With r²SCAN+rVV10, we obtain for a-Al0.65Si0.19B0.16O0.831N0.509 (remark: a learned potential made the glass) a longitudinal speed of sound of 8.48 km/s and a transverse speed of sound of 4.75 km/s.
As measured, PtSb2 (Pa-3) has a Debye temperature of 330 K (pyrite, single crystal, 0 K, calorimetric, approximate). With RPBE, we obtain for pyrite-type platinum diantimonide a longitudinal speed of sound of 4.06 km/s, a transverse speed of sound of 2.28 km/s and a Debye temperature of 260 K.
When InP (F-43m) is measured, the longitudinal speed of sound is 5.13 km/s (zincblende, 300 K), the transverse speed of sound is 3.1 km/s (zincblende, 300 K) and the Debye temperature is 321 K (zincblende, 0 K). With r²SCAN+rVV10, we obtain for cubic indium phosphide (F-43m) a longitudinal speed of sound of 4.94 km/s, a transverse speed of sound of 2.67 km/s and a Debye temperature of 299 K.
In experiments on La3Te4 (I-43d), the Debye temperature is 205 K (calorimetric, low-temperature heat capacity). Calculations on La3Te4 (I-43d) with DFT-r2SCAN yield a longitudinal speed of sound of 3.53 km/s, a transverse speed of sound of 1.81 km/s and a Debye temperature of 188 K.
In experiments on KTaO3 (Pm-3m), the Debye temperature is 594 K (cubic perovskite, from elastic constants, low-temperature limit). Calculations on KTaO3 (Pm-3m) with vdW-DF2 yield a longitudinal speed of sound of 7.11 km/s, a transverse speed of sound of 4.21 km/s and a Debye temperature of 579 K.
As measured, Pt (Fm-3m) has a longitudinal speed of sound of 3.96 km/s (298 K), a transverse speed of sound of 1730 m/s, or 1.73 km/s (293 K) and a Debye temperature of 226 K (from elastic constants). With optB86b-vdW, we obtain for fcc platinum a longitudinal speed of sound of 4.02 km/s, a transverse speed of sound of 1.63 km/s and a Debye temperature of 220 K.
When RbBr (Fm-3m) is measured, the longitudinal speed of sound is 2.587 km/s (NaCl structure, polycrystal, derived from elastic constants and density, VRH average), the transverse speed of sound is 1.382 km/s (NaCl structure, polycrystal, derived from elastic constants and density, VRH average) and the Debye temperature is 134 K (NaCl type, calorimetric). Calculations on rock-salt rubidium bromide with rev-vdW-DF2 yield a longitudinal speed of sound of 2.67 km/s, a transverse speed of sound of 1.46 km/s and a Debye temperature of 132 K.
With r²SCAN+rVV10, we obtain for amorphous 58.3SiO2·14.3B2O3·27.4ZnO (remark: a learned potential made the glass; the cells have voids) a longitudinal speed of sound of 4.71 km/s and a transverse speed of sound of 2.72 km/s.
With r²SCAN+rVV10, we obtain for amorphous 75.3SiO2·17.6B2O3·7.1GeO2 (remark: a learned potential made the glass; the cells have voids) a longitudinal speed of sound of 5.22 km/s and a transverse speed of sound of 3.03 km/s.
Calculations on calcium magnesium silicide (Pnma) with RPBE yield a longitudinal speed of sound of 6.74 km/s, a transverse speed of sound of 4.20 km/s and a Debye temperature of 479 K.
In experiments on Dy (P63/mmc), the longitudinal speed of sound is 2.96 km/s (298 K), the transverse speed of sound is 1720 m/s and the Debye temperature is 183 K (compiled low-temperature limit). Calculations on alpha-dysprosium with rev-vdW-DF2 yield a longitudinal speed of sound of 2.94 km/s, a transverse speed of sound of 1.70 km/s and a Debye temperature of 179 K.
Experiment gives FeSb2S4 (Pnma) a Debye temperature of 247 K (orthorhombic berthierite, ceramic, calorimetric, heat capacity below 6 K). With PBE+U, we obtain for berthierite (FeSb2S4) (Pnma) a longitudinal speed of sound of 3.25 km/s, a transverse speed of sound of 1.95 km/s and a Debye temperature of 218 K.
Calculations on a-Si0.78B0.14Ca0.08O0.293N1.038 with r²SCAN+rVV10 (remark: a learned potential made the glass) yield a longitudinal speed of sound of 8.98 km/s and a transverse speed of sound of 5.13 km/s.